{"compound": "TiC₃O₈", "space_group": "#5", "method": "HSE06", "theoretical minimum vertical band gap [eV]": 4.319}
{"compound": "rutile GeO₂", "method": "HSE06+D3(BJ)", "theoretical minimum vertical band gap [eV]": 3.063, "experiment": "band gap 4.68 eV (rutile)"}
{"compound": "In₂AlPAs₂", "space_group": "#119", "method": "HSE06", "theoretical minimum vertical band gap [eV]": 1.463}
{"compound": "CaC2-type BaO₂", "system": "+1.2% biaxial strain in the (001) plane", "method": "PBE0@PBE", "theoretical minimum vertical band gap [eV]": 4.603}
{"compound": "delafossite CuTaN2", "space_group": "R-3m", "system": "-2.4% biaxial strain in the (0001) plane", "method": "PBE", "theoretical minimum vertical band gap [eV]": 0.578}
{"compound": "zinc-blende CdTe", "space_group": "#216", "system": "at 3 GPa", "method": "PBE0", "theoretical minimum vertical band gap [eV]": 2.394, "experiment": "CdTe (cubic, F-43m) at ambient pressure: band gap 1.44 eV (direct)"}
{"compound": "3C-SiC", "space_group": "F-43m", "system": "-1% uniaxial strain along [001]", "method": "GW (G₀W₀@PBE)", "theoretical minimum vertical band gap [eV]": 5.610, "experiment": "unstrained SiC (3C, F-43m): smallest direct gap 6.0 eV (298 K)"}
{"compound": "aluminum nitride AlN", "system": "(0001) film, about 15 Å thick", "method": "HSE06@PBE", "theoretical minimum vertical band gap [eV]": 4.408}
{"compound": "InAl₂P₂As", "space_group": "#119", "system": "+1.5% biaxial strain in the (001) plane", "method": "HSE06@PBE", "theoretical minimum vertical band gap [eV]": 2.442}
{"compound": "InAl3Sb4", "space_group": "P-43m", "method": "PBE", "theoretical minimum vertical band gap [eV]": 0.823}
{"compound": "platinum sulfide PtS", "space_group": "#131", "system": "-4.5% biaxial strain in the (001) plane", "method": "r²SCAN", "theoretical minimum vertical band gap [eV]": 0.481, "experiment": "unstrained PtS (P42/mmc): band gap 1.4 eV (powder, diffuse reflectance)"}
{"compound": "beryllium cadmium zinc telluride BeCd₄Zn₃Te₈", "space_group": "#6", "system": "-1% biaxial strain in the (100) plane", "method": "PBE0@PBE", "theoretical minimum vertical band gap [eV]": 2.713}
{"compound": "scheelite-type CaZnF₄(001)", "system": "5.5 Å film", "method": "LDA", "theoretical minimum vertical band gap [eV]": 5.472}
{"compound": "zinc indium aluminum oxide ZnInAlO₄", "space_group": "#160", "method": "PBE+D4+U", "theoretical minimum vertical band gap [eV]": 2.297}
{"compound": "NaCl-type KH", "system": "on the lattice of RbH", "method": "HSE06", "theoretical minimum vertical band gap [eV]": 4.159}
{"compound": "zinc-blende GaP", "space_group": "F-43m", "method": "HSE06@PBE", "theoretical minimum vertical band gap [eV]": 2.782, "experiment": "smallest direct gap 2.8 eV (zincblende, Γ15v to Γ1c)"}